Simulation summary

Calculations on NiRuSbO6 (No. 163) (T/K = 300) with r2SCAN+U yield a single-grain lattice thermal conductivity κl (a axis, 100 nm grain) of 7.2 W/(m·K), a b-axis lattice thermal conductivity of a single 100 nm grain of 7.2 W/(m·K) and a single-grain lattice thermal conductivity κl (c axis, 100 nm grain) of 4.7 W/(m·K). Calculations on HfZr2PtTe8 (P3m1) with optB86b-vdW yield a density of states within about 0.4 eV of the Fermi energy of 0.286 states/eV per atom. Calculations on a Ta2CoB3(30-31) slab (No. 191) (ISPIN = 1) with r2SCAN yield a specific surface energy of 3.0 J m⁻². Calculations on vacancy-ordered double perovskite Rb2TeBr6 with PBEsol yield a calculated Eg of 1.8 eV. As measured, it has an optical gap of 2.07 eV (powder, UV-visible absorption edge). Calculations on RbHgTe (No. 44) with r2SCAN+rVV10 yield an average Bader volume of Rb of 28.4 Å³, an average Bader volume of Hg of 29.7 Å³ and an average Bader volume of Te of 46.1 Å³. With r2SCAN+rVV10, we obtain for Sb (No. 51) a width of the hyperbolic region of 0.00 eV and a mean ε2 over 800–2500 nm (interband only, no Drude term) of 70. With EAM (force field), we obtain for Fe2AuPdNi4 (No. 123) (remark: without LO-TO splitting) a highest Γ-point phonon frequency of 256 1/cm. Calculations on electron carriers in Ba3Nb2O2(PO4)4 (No. 2) with r2SCAN+SOC (remark: The electrons are so heavy that they may hop rather than move in bands, which the calculation assumes) yield a S (600 K, doping 1e+18 cm⁻³) of -774 μV/K, a S (600 K, doping 1e+19 cm⁻³) of -576 μV/K, a S (600 K, doping 1e+20 cm⁻³) of -376 μV/K and a S (600 K, doping 1e+21 cm⁻³) of -170 μV/K. With r2SCAN, we obtain for the (101) surface of Y3Ge2 (P4/mbm) (5.5 Å film) a density of states within about 0.2 eV of the Fermi energy of 0.925 states/eV per atom. With HSE06, we obtain for the Ga_Al–H_i pair in theta-Al2O3 a total spin moment for q = +1 of 0 Bohr magnetons and a total spin moment for q = -1 of 0 Bohr magnetons. With r2SCAN with HSE06 band edges, we obtain for the crystalline RuTi/Al2O3 interface, interfacial oxygen 4.5 nm⁻² (remark: a learned potential made the glass; doubtful) a p-SBH of 4.264 eV. Calculations on Mn3RhPt4 (No. 65) with r2SCAN yield a Rh-site field-gradient asymmetry parameter of 0.69. With r2SCAN+U, we obtain for Mg2V3O8 (No. 12) a magnetic moment per atom of 0.0 Bohr magnetons per atom. Calculations on electrons in PbSn3Te4 (Cmmm) with HSE06+SOC yield a (S²σ/τ)_max at T = 300 K of 16 ×10¹⁰ W/(m K² s), a (S²σ/τ)_max at T = 600 K of 69 ×10¹⁰ W/(m K² s) and a (S²σ/τ)_max at T = 900 K of 140 ×10¹⁰ W/(m K² s). With DD-r2SCANH, we obtain for Nd4O4Se3 (No. 38) (remark: 4f levels left out) a calculated Eg of 2.4 eV. Experimentally, Nd4O4Se3 (Amm2) has a band gap of 1.87 eV (diffuse reflectance). Calculations on FrHgCmSe3 (No. 63) with r2SCAN+rVV10 yield an average electron effective mass of 0.27 m_0. With HSE06, we obtain for MgZnGe2As4 (I-4) a calculated Eg of 1.2 eV. Calculations on LaAuZn2Ge (No. 107) with r2SCAN yield a calculated band gap with SOC of 0.00 eV. Calculations on Sc5Sn2Sb2 (No. 64) with r2SCAN yield a bulk elastic modulus of 74 GPa. Calculations on Zn3BeTe4 (P-43m) with r2SCAN yield a cell volume per atom of 27 Å³ per atom. With r2SCAN+SOC, we obtain for CaGa2As2 (P63/mmc) a r2SCAN-calculated gap including spin-orbit effects of 0.25 eV. Calculations on HfTiCu (No. 123) with r2SCAN (remark: metallic, and in good metals electrons carry most of the heat) yield an electron thermal conductivity ke at 300 K (WF law) of 16 W/(m·K), a bulk-to-shear modulus ratio of 2.19, a speed of sound (longitudinal) of 4.67 km/s, a vt of 2.48 km/s, an average sound velocity of 2.78 km/s, a T_Debye of 322 K and a theoretical minimum κL of 0.81 W/(m·K). With r2SCAN+rVV10, we obtain for AgSbSBr2 (No. 63) a S-site Vzz of -11.4 ×10²¹ V/m², a S-site field-gradient asymmetry parameter of 0.44, a magnitude of CQ(S) of 19.2 MHz, a highest S NQR frequency of 9.88 MHz, a Br-site Vzz of 18.5 ×10²¹ V/m² and a Br-site field-gradient asymmetry parameter of 0.65. With PBEsol, we obtain for In2Al2NP3 (Amm2) (-4.5% biaxial strain in the (001) plane) a cell volume per atom of 19 Å³ per atom. Calculations on a HfNiCuSi2(001) slab (No. 119) (outermost layer a half layer of Si, subsurface Hf and, on the other side, outermost layer a half layer of Si, subsurface NiCu) with r2SCAN yield a mean surface excess energy per unit area of 2.02 J m⁻² and an azimuthally averaged mean surface stress (tensile > 0) of 2.0 N/m. With r2SCAN+rVV10, we obtain for Y6Sb3TeSe2 (No. 12) an unscreened plasma energy of the conduction electrons of 3.91 eV, a minimum unscreened ħω_p over polarizations of 3.63 eV, a lowest bulk plasmon energy of 1.40 eV, an energy width of the transparent range above the plasmon of 0.00 eV, a percentage of solar radiation absorbed by an opaque slab of 58 % and a fraction of daylight transmitted by a 10-nm-thick film of 53 %. Calculations on BaAgScSe3 (No. 11) with r2SCAN+rVV10 yield an occupied Se 4p band center relative to the valence band maximum of -2.51 eV. Calculations on ScCoNiSi2 (No. 119) with r2SCAN+SOC yield a spin magnetization μ₀M of 0.18 T. Calculations on Co2TaAl (No. 123) with r2SCAN yield a σ_abs/V for a small spherical nanoparticle in water at λ = 400–700 nm of 9.1 μm²/μm³ and a σ_abs/V for a small spherical nanoparticle in water at λ = 700–1350 nm of 6.1 μm²/μm³. Calculations on CeIrGeH (P-6m2) with r2SCAN yield a reflectivity at 450 nm of 49 %, a reflectivity at 550 nm of 50 %, a reflectivity at 633 nm of 60 % and a reflectivity at 650 nm of 60 %. Calculations on AuNb(PO4)2 (No. 12) with r2SCAN+SOC (remark: The undoped crystal's own electrons and holes change the coefficient by 10 μV/K or more up to 10¹⁹ per cm³ at 900 K, and the second set's often at heavier doping and lower temperature too. Those values hang on the gap, and on giving electrons and holes the same relaxation time. r2SCAN usually makes a gap too narrow. HSE06 gives these bands a gap of 2.25 eV; The holes are so heavy that they may hop rather than move in bands, which the calculation assumes) yield an undoped electrical conductivity over relaxation time along the best-conducting direction at 900 K of 0.0045 ×10¹⁸ per Ω m s, an undoped electrical conductivity over relaxation time along the second principal axis at 900 K of 0.0031 ×10¹⁸ per Ω m s and a relaxation-time-normalized conductivity at 900 K (undoped, third-highest principal value) of 0.00021 ×10¹⁸ per Ω m s. With r2SCAN shifted to the HSE06 gap, we obtain for CaO (No. 194) a refractive index at 589 nm (E ⊥ c) of 1.85 and a refractive index nc at 589 nm of 1.86. As measured, CaO (Fm-3m) has a refractive index of 1.837 (single crystal, at 589 nm, 298 K). As measured, CaO (lime, Fm-3m) has a refractive index of 1.838 (at 589 nm).